- C2H6Ag2N12 [C2/c]: r²SCAN+rVV10 volume per atom 10.1 Å^3/atom; vs experimental value: volume = 10.99 Å³/atom (233 K, diffraction)